Simulation summary

Calculations on Mg3Ir3Ga2B [P-62m] with r²SCAN yield an optical absorption per unit volume of a small spherical particle in water between 400 and 700 nm of 12 μm²/μm³ and an optical absorption per unit volume of a small spherical particle in water between 700 and 1350 nm of 6.3 μm²/μm³. Calculations on NaAlSe2 [P-3m1] with LDA yield a volume per atom of 20 Å^3/atom. In the lab, NaAlSe2 (C2/c) shows a volume of 24.88 Å³/atom (diffraction).